* O6 Se2 Y1 in P21/c: r²SCAN isochoric heat capacity CV at T = 50 K 36.0 J/(mol K), isochoric heat capacity CV at T = 100 K 84.6 J/(mol K), isochoric heat capacity CV at T = 200 K 141.3 J/(mol K), isochoric heat capacity CV at T = 298 K 171.9 J/(mol K), isochoric heat capacity CV at T = 600 K 207.0 J/(mol K), isochoric heat capacity CV at T = 1000 K 217.8 J/(mol K)
* B4 C3 Cu4 Y3 in I4/mmm: r²SCAN distance to the convex hull 47 meV atom⁻¹, cohesive energy (E_coh) 5.80 eV per atom, density of states at the Fermi level 0.24 per eV per atom, bare Sommerfeld coefficient 8.1 mJ/(mol K²), ρ_calc 5.89 g/cm^3
* Pt1 Rh1 Ru2 in Pmma: r²SCAN distance to the convex hull 16 meV atom⁻¹, cohesive energy (E_coh) 5.94 eV per atom, density of states at the Fermi level 1.06 per eV per atom, bare Sommerfeld coefficient 10.00 mJ/(mol K²), ρ_calc 14.85 g/cm^3, ΔEf with SOC -0.015 eV per atom
* Mn2 W1 in Fd-3m: PBEsol+DMFT electronic specific heat coefficient 9.801 mJ/(mol K²)
* Ba8 In2 P1 in C2/m: r²SCAN distance to the convex hull 53 meV atom⁻¹, cohesive energy (E_coh) 2.71 eV per atom, density of states at the Fermi level 0.31 per eV per atom, bare Sommerfeld coefficient 8.0 mJ/(mol K²), ρ_calc 3.82 g/cm^3
* Cu-alloyed PtAl (Cu site fraction 6/12 on the Pt sublattice): r²SCAN (remark: it fails the test of stability) volume change on formation from the elements -4.41 %, enthalpy of formation -0.683 eV/atom, E_hull (compound itself excluded from the hull) 0.082 eV/atom
* C2 P1 Zr3 in P63/mmc: r²SCAN distance to the convex hull 10 meV atom⁻¹, cohesive energy (E_coh) 7.12 eV per atom, density of states at the Fermi level 0.25 per eV per atom, bare Sommerfeld coefficient 3.54 mJ/(mol K²), ρ_calc 6.11 g/cm^3
* N2 W1 in Fd-3m: r²SCAN phonon entropy Sph(50 K) 8.4 J/(mol K), phonon entropy Sph(100 K) 21.3 J/(mol K), phonon entropy Sph(200 K) 46.5 J/(mol K), phonon entropy Sph(298 K) 66.9 J/(mol K), phonon entropy Sph(600 K) 110.1 J/(mol K), phonon entropy Sph(1000 K) 145.5 J/(mol K)
* NbB in Fm-3m: PBEsol+DMFT electronic specific heat coefficient 1.024 mJ/(mol K²) [expt.: NbB (Cmcm): Sommerfeld coefficient 1.39 mJ/(mol K²) (roughly)]
* Ge1 Se3 Ti1 in R-3, at 1.5 GPa: PBEsol+DMFT electronic specific heat coefficient 10.340 mJ/(mol K²)
* MnPd8Au2 in C2/m: r²SCAN distance to the convex hull 2 meV atom⁻¹, cohesive energy (E_coh) 4.08 eV per atom, density of states at the Fermi level 0.79 per eV per atom, bare Sommerfeld coefficient 20.5 mJ/(mol K²), ρ_calc 12.76 g/cm^3, ΔEf with SOC -0.185 eV per atom
* C1 Lu2 Sc2 Si2 in I4/mmm: r²SCAN distance to the convex hull 0.0 meV atom⁻¹, cohesive energy (E_coh) 5.64 eV per atom, density of states at the Fermi level 0.06 per eV per atom, bare Sommerfeld coefficient 1.05 mJ/(mol K²), ρ_calc 6.12 g/cm^3
* CaTi2O4 in Cmcm, +1% biaxial strain in the (001) plane: PBEsol+DMFT electronic specific heat coefficient 11.137 mJ/(mol K²)
* Sr2YPtO6 in Fm-3m: r²SCAN distance to the convex hull 33 meV atom⁻¹, cohesive energy (E_coh) 5.49 eV per atom, density of states at the Fermi level 0.38 per eV per atom, bare Sommerfeld coefficient 8.9 mJ/(mol K²), ρ_calc 6.60 g/cm^3, ΔEf with SOC -2.473 eV per atom
* YPd2Ga in Pnma: r²SCAN isochoric heat capacity CV at T = 50 K 39.6 J/(mol K), isochoric heat capacity CV at T = 100 K 73.6 J/(mol K), isochoric heat capacity CV at T = 200 K 91.6 J/(mol K), isochoric heat capacity CV at T = 298 K 96.0 J/(mol K), isochoric heat capacity CV at T = 600 K 98.8 J/(mol K), isochoric heat capacity CV at T = 1000 K 99.6 J/(mol K)
* In2 Mg1 Ti1 in P4/mmm: r²SCAN isochoric heat capacity CV at T = 50 K 31.2 J/(mol K), isochoric heat capacity CV at T = 100 K 66.8 J/(mol K), isochoric heat capacity CV at T = 200 K 89.2 J/(mol K), isochoric heat capacity CV at T = 298 K 94.8 J/(mol K), isochoric heat capacity CV at T = 600 K 98.4 J/(mol K), isochoric heat capacity CV at T = 1000 K 99.2 J/(mol K)
* Cu3 S3 Se1 Si1 in Cm: r²SCAN distance to the convex hull 4 meV atom⁻¹, cohesive energy (E_coh) 3.96 eV per atom, density of states at the Fermi level 0.78 per eV per atom, bare Sommerfeld coefficient 14.72 mJ/(mol K²), ρ_calc 4.51 g/cm^3
* ordered NiTe0.5Se1.5 in R-3m, two-dimensional crystal, 1 layer: PBEsol+DMFT electronic specific heat coefficient 3.735 mJ/(mol K²)
* inverse perovskite Ti3InN: PBEsol+DMFT electronic specific heat coefficient 14.645 mJ/(mol K²)
* B20 NiSi in P213: PBEsol+DMFT electronic specific heat coefficient 1.442 mJ/(mol K²) [expt.: NiSi (Pnma): Sommerfeld coefficient 1.73 mJ/(mol K²)]
* Ti2CoAs in P21/m: r²SCAN distance to the convex hull 113 meV atom⁻¹, cohesive energy (E_coh) 4.91 eV per atom, density of states at the Fermi level 0.64 per eV per atom, bare Sommerfeld coefficient 6.04 mJ/(mol K²), ρ_calc 6.45 g/cm^3
* NbMoPt4 in Pmmm: PBEsol+DMFT electronic specific heat coefficient 9.492 mJ/(mol K²)
* Al2 Pd1 Pt1 in Fm-3m: GGA-PBEsol softest optical mode frequency at q = 0 (negative if unstable) 104.5 cm-1, linear CTE α_avg (300 K) 13.27 10⁻⁶/K, Grüneisen parameter at room temperature 2.733, constant-pressure heat capacity at room temperature 96.48 J/(mol K), entropy at 298.15 K 139.12 J/(mol K)
* Ca1 Ga4 La3 in P4/mmm: r²SCAN distance to the convex hull 89 meV atom⁻¹, cohesive energy (E_coh) 3.74 eV per atom, density of states at the Fermi level 0.66 per eV per atom, bare Sommerfeld coefficient 12.56 mJ/(mol K²), ρ_calc 5.80 g/cm^3